At the r²SCAN+rVV10 level, AsCa3Sb [Pmmn, No. 59] shows a bulk modulus of 43 GPa.
In experiments on unstrained CuAlS2 (I-42d), the highest zone-centre phonon is 446 cm⁻¹ (single crystal, 300 K, Raman scattering). According to GAM, CuAlS2 [P63/mmc] (+1.2% uniaxial strain along [11-20]) (remark: without LO-TO splitting) has a top optical phonon of 460 cm⁻¹.
According to r2SCAN, Ba3In3Pd [C2/m, No. 12] has an elastic constant (C46) of 1.4 GPa.
According to HSE06, S2SeSn4Te [P4mm, No. 99] (lattice fixed to that of Pb4S2SeTe) has a computed band gap of 0.46 eV.
At the LDA level, LiNbO3-type MnO3Ti ((0001) in-plane biaxial strain of -2.4%) shows a net moment of 0.00 μB per atom.
At the r2SCAN level, Au2Pd3Sb [Cmmm, No. 65] shows a states at Fermi level with spin-orbit coupling of 0.51 per eV per atom.
According to r2SCAN, H10Ti4V [I4/m, No. 87] has a site moments (Ti) of 0.14 μB and a site moments (V) of 1.28 μB.
According to r²SCAN+rVV10, AsBa4Br2Rh [P2/m, No. 10] has an electrons per atom (filled shells, As 4p) of 5.0, a band centre from the valence band top (filled shells, As 4p) of -0.64 eV, an electrons per atom (filled shells, Br 4p) of 5.8 and a band centre from the valence band top (filled shells, Br 4p) of -4.30 eV.
According to r²SCAN + spin-orbit coupling, Cs2WO4 (cesium tungstate) [C2/m, No. 12] has a valence spin splitting of 0.00 meV, a valence spin splitting coefficient α of 0.00 eV Å, a conduction spin splitting of 0.00 meV and a conduction spin splitting coefficient α of 0.00 eV Å.
At the r2SCAN level, Pd4Pt4V [I4/mmm, No. 139] shows a shear modulus of 73.6 GPa, a Young's modulus of 199 GPa, a Poisson ratio of 0.36, a density of 15.7 g/cm³, a hydrostatic bulk modulus of 230 GPa and a universal anisotropy index of 0.71.
According to r2SCAN, Co2IrNb2 [P4/mbm, No. 127] has a sizes of spin moments (with spin-orbit coupling, Co) of 1.10 μB.
At the r²SCAN+rVV10 with HSE06 band edges level, P42/nmc ZrO2(001) on P42/mcm AgTaF6(001) shows a valence offset (film less substrate) of 0.10 eV and a conduction offset (film less substrate) of 0.59 eV.